r²SCAN+U run on Fe5O6 in P21 finished: cell volume per atom = 10 Å³ per atom
PET-MAD-S 1.6 (machine-learned potential) run on RbCaSbI6 in P312 finished: cell volume per atom = 50 Å³ per atom
hybrid DFT (HSE06) run on tetragonal Zn2GeO4 in I-42m finished: cell volume per atom = 13 Å³ per atom [expt.: Zn2GeO4 (R-3): volume = 13.41 Å³/atom (diffraction)]
DFT (r2SCAN) run on cubic NiAuSn in F-43m finished: cell volume per atom = 19 Å³ per atom